crystal & symmetry & case & theory & calculated energy gap [eV] & lab value \\
\hline
CaSnN2 & Pna21, No. 33 & - & HSE06 & 2.5 & CaSnN2 (R-3m): band gap 2.3 eV (UV-vis diffuse reflectance) \\
Fe5Co6In & Immm, No. 71 & - & r²SCAN & 0.0 & - \\
WTaAl6 & C2/m, No. 12 & - & HISS & 0.0 & - \\
NaLi2Mn4N3S & P4mm, No. 99 & - & HSE06 & 0.0 & - \\
Hf3TiBi2P2 & P3m1, No. 156 & - & r²SCAN & 0.0 & - \\
Zn2MnI6 & C2/m, No. 12 & - & HSE06 & 2.9 & - \\
MoBr3 & Pmmn, No. 59 & - & rev-vdW-DF2 & 1.1 & - \\
Li2HgNiF6 & P21/c, No. 14 & - & HSE06 & 3.8 & - \\
orthorhombic I & - & - & HSE06+D3 & 1.8 & band gap 1.3 eV \\
RbCaF3 & Pnma, No. 62 & - & G0W0 with spin-orbit coupling & 11.1 & RbCaF3 (Pm-3m): band gap 10.9 eV \\
PbCdSeTe & P-4m2, No. 115 & keeping the HgCdSeTe lattice & HSE06 & 0.9 & - \\
CaTiTeO6 & P312, No. 149 & - & HSEsol & 4.4 & - \\
Ge3SiC4 & P-6m2, No. 187 & -1% axial strain in the [11-20] direction & evGW@r²SCAN & 2.3 & - \\
RbFeMoO5 & P21 & - & r²SCAN & 2.3 & - \\
stannite Cu2ZnSiTe4 & - & - & DD-RSH-CAM with spin-orbit coupling & 1.1 & band gap 1.47 eV (stannite, 300 K, direct) \\
trirutile LiNiFeF6 & P42nm, No. 102 & - & HSE06 & 4.2 & - \\
MgCdS2 & C2/m, No. 12 & - & HSE06 & 3.1 & - \\
Cu3S2 & R32 & - & rSCAN & 0.0 & - \\
CuAgAu & C2/m, No. 12 & - & r²SCAN & 0.0 & - \\
Na2LiAlAs2 & Cmce, No. 64 & - & HSE06 & 2.1 & - \\
BiMn2O6 & P-31m, No. 162 & - & HSE06 & 1.0 & - \\
AgTlO2 & R-3m, No. 166 & (11-20)-oriented surface, film thickness 3.4 Å & r²SCAN & 0.9 & - \\
C2H18CdN2O12S2 & P-1, No. 2 & at 1 gigapascals & DD-RSH-CAM+SOC & 10.0 & - \\
Mg7Se2Te5 & R3m & +5.4% shear strain between [11-20] and [0001] & HSE06 & 2.7 & - \\
IrSn2 & Fm-3m, No. 225 & +0.75% (110) biaxial strain & PBEsol & 0.0 & unstrained IrSn2 (Fm-3m): band gap 0 eV (a metal, no gap) \\
BaCuInS3 & Pna21, No. 33 & - & HSE06 & 2.0 & - \\
AgAlGeO4 & C2, No. 5 & - & HSE12s & 3.3 & - \\
Rb4ClBr3 & Pm-3m, No. 221 & +2.4% axial strain along [110] at fixed cross-section & DD-RSH-CAM & 7.8 & - \\
Y2Bi2O7 & P21, No. 4 & - & DD-r²SCANH with spin-orbit coupling & 2.9 & - \\
Ba2Cu(BO3)2 & C2/m & - & r²SCAN & 1.8 & - \\
RbTl2UBr6 & R3, No. 146 & - & HSE06 & 3.1 & - \\
B2 TiCo & Pm-3m & +6.75% shear strain between [001] and [110] & r²SCAN+SOC & 0.0 & unstrained TiCo (Pm-3m): band gap 0 eV (a metal, no gap) \\